Computed values

Q: What does r²SCAN give for Ag2Zn3Ga2 in C2/m?
A: The imaginary dielectric function ε_2 (interband only) at 0.5 eV is 106, the imaginary dielectric function ε_2 (interband only) at 0.75 eV is 74, the imaginary dielectric function ε_2 (interband only) at 1 eV is 51, the imaginary dielectric function ε_2 (interband only) at 1.25 eV is 34, the imaginary dielectric function ε_2 (interband only) at 1.5 eV is 27 and the imaginary dielectric function ε_2 (interband only) at 2 eV is 21.

Task: estimate the HSE06 result for MgSrNF in R3m.
Answer: calculated energy band gap 2.4 eV

Q: What does HSE12s give for WZrS2Se2 in P3m1 ((0001) biaxial strain, ε = +0.8%)?
A: The calculated energy band gap is 0.0 eV.

Q: What does PBEsol give for RbScTe2 in R-3m?
A: The elastic Debye temperature θ_D is 205.0 K.

Q: What does r²SCAN give for Nb4Rh4Ga2BiSb in I-4?
A: The lowest optical phonon frequency at Γ (imaginary shown as negative) is 94.31 cm⁻¹.

Task: estimate the r²SCAN result for the (100) Sr2Ga3 surface in Fdd2 (15.6 Å thick film).
Answer: density of states within about 0.2 eV of the Fermi energy 0.531 states/eV per atom

Task: estimate the r2SCAN+rVV10 result for Sc3AuO in I4/mcm.
Answer: ρ 7.03 g/cm3, E_hull (compound itself excluded from the hull) -84 meV atom⁻¹, E_coh per atom 5.67 eV/atom and density of states at the Fermi energy 0.24 per eV per atom

Task: estimate the PBEsol+DMFT result for NbCoNiAl in F-43m.
Answer: largest long-lived d-shell local moment in the paramagnetic state 0.478 Bohr magnetons, max. d-shell μ_inst 1.720 Bohr magnetons and QP mass enhancement 1.570

Task: estimate the r2SCAN + SOC result for conduction electrons in MgHgSeS in R3m (remark: The undoped crystal's own electrons and holes change the coefficient by 10 μV/K or more up to 10¹⁸ per cm³ at 900 K, and the second set's often at heavier doping and lower temperature too. Those values hang on the gap, and on giving electrons and holes the same relaxation time. r2SCAN usually makes a gap too narrow. HSE06 gives these bands a gap of 1.12 eV).
Answer: thermoelectric power (TEP) at 600 K with doping of 1e+18 per cubic centimetre -309 μV/K, thermoelectric power (TEP) at 600 K with doping of 1e+19 per cubic centimetre -137 μV/K and thermoelectric power (TEP) at 600 K with doping of 1e+20 per cubic centimetre -45 μV/K

Task: estimate the HSE06 result for Fe4Ni5Rh2 in P-1.
Answer: calculated energy band gap 0.0 eV

Task: estimate the r²SCAN result for Cu15AuAl4 in P4/mmm.
Answer: real part ε_1 of the complex permittivity for 633 nm light -13 and imaginary part of the dielectric function at 633 nm 4.4

Task: estimate the r2SCAN+U+rVV10 result for LiTlFeCl5 in C2/c.
Answer: abs(m_spin) on Fe (SOC) 3.89 Bohr magnetons

Q: What does r2SCAN+rVV10 give for Y6SnTe2Se3 in C2/m?
A: The λ_dip (reflectance) is 560 nm and the R at the reflectance dip is 29 %.

Task: estimate the PBEsol+DMFT at 600 K with a fixed double counting result for Nb4Ga2C in Fd-3m.
Answer: smaller of the magnetic-ion shares of the valence and conduction band edge states in DMFT, taken as 0 when no gap exists or a wide band sets it 0.00 %

Task: estimate the r²SCAN result for LaTiNbIr2 in I-4m2.
Answer: formation energy -0.8 eV/atom

Q: What does r²SCAN give for SrAg6In4 in P-6?
A: The Ag 4d orbital occupancy per atom is 9.8, the Ag 4d-band center vs. E_F (occupied states) is -5.13 eV, the In 5s orbital occupancy per atom is 1.4, the In 5s-band center vs. E_F (occupied states) is -5.52 eV, the In 5p orbital occupancy per atom is 2.5 and the In 5p-band center vs. E_F (occupied states) is -2.77 eV.

Task: estimate the r2SCAN+U result for K3ZnNi2F9 in P-3m1.
Answer: electron effective mass in the ab plane 3.4 mₑ and effective mass of electrons along the crystallographic c axis 7.4 mₑ

Q: What does r2SCAN+U give for K2Li2PuO4 in C2/m?
A: The abs(m_spin) on Pu (SOC) is 3.38 Bohr magnetons.

Task: estimate the PBEsol ΔSCF, scaled to measurement result for LaYS3 in Ibca.
Answer: estimated E_abs (Ce³⁺, lowest 4f→5d) 2.91 eV

Task: estimate the r²SCAN result for Y2BC2 in I4/mmm.
Answer: imaginary dielectric function ε_2 (interband only) at 0.5 eV 7.2, imaginary dielectric function ε_2 (interband only) at 0.75 eV 7.8, imaginary dielectric function ε_2 (interband only) at 1 eV 8.4, imaginary dielectric function ε_2 (interband only) at 1.25 eV 9.0, imaginary dielectric function ε_2 (interband only) at 1.5 eV 8.7 and imaginary dielectric function ε_2 (interband only) at 2 eV 8.4

Q: What does r²SCAN give for LiMg2Rh in Fm-3m?
A: The average QTAIM atomic volume of Li is 3.6 Å³, the average QTAIM atomic volume of Mg is 7.1 Å³ and the average QTAIM atomic volume of Rh is 46.0 Å³.

Q: What does r2SCAN+rVV10 give for amorphous Ta2O5–HfO2–Al2O3–ZrO2 (43.4 mol% Ta2O5, 26.4 mol% HfO2, 11.6 mol% Al2O3, 18.6 mol% ZrO2) (remark: a learned potential made the glass)?
A: The mass density is 7.237 g/cm3, the Young's modulus E is 111.867 GPa, the average cation coordination is 5.726, the mean bond distance is 1.995 Å and the ΔE_f is -3.228 eV/atom.

Q: What does PBEsol give for a C_i^{×} center in Cu3Sn in I4/mmm (32-atom cell, Sn-rich growth conditions)?
A: The formation energy E_f is 3.1 eV.

Task: estimate the r²SCAN result for Ir6NiRu in Cmmm ((001) biaxial strain, ε = +2.4%).
Answer: a 5.518 Å, b-axis length 7.798 Å, unit cell dimension c 5.309 Å, ρ 19.09 g/cm3, average nearest-neighbor distance 2.648 Å and minimum first-shell distance around Ru 2.655 Å

Task: estimate the PBEsol result for Ti8Re in I4/mmm.
Answer: volume 16 A^3/atom

Task: estimate the r²SCAN result for PbO2 in C2/m.
Answer: B_0 69 GPa
In experiments on PbO2 (P42/mnm), the bulk modulus is 170 GPa.

Task: estimate the r²SCAN result for CaCu2O2 in I41/amd.
Answer: Fröhlich coupling constant α for electrons 1.22, e⁻ polaron binding energy 42 meV, polaronic electron mass 0.32 mₑ, Fröhlich α (holes) 2.67 and E_b (hole polaron) 94 meV

Task: estimate the r²SCAN result for TiV6Mo3 in P2_1/m.
Answer: B_0 178 GPa

Task: estimate the r²SCAN result for Pd3SnO8 in P2/m.
Answer: net magnetic moment μ 0.0 Bohr magnetons per atom

Task: estimate the r²SCAN result for AuRhSnSe3 in Cmcm.
Answer: mean ε2 over 800–2500 nm (interband only, no Drude term) 18

Q: What does PBEsol give for ZrRh2 in P6_3/mmc?
A: The room-temperature resistivity is 27 μΩ·cm.

Task: estimate the r2SCAN+rVV10 result for amorphous BaO–TeO2 (10 mol% BaO, 90 mol% TeO2) (remark: a learned potential made the glass).
Answer: Cahill-Pohl minimum thermal conductivity at 300 K 0.54 W/m-K, glass-limit thermal conductivity from Cahill's formula for T ≫ Θ_D 0.56 W/m-K, P-wave velocity V_P 3.13 km s⁻¹ and S-wave velocity 1.71 km s⁻¹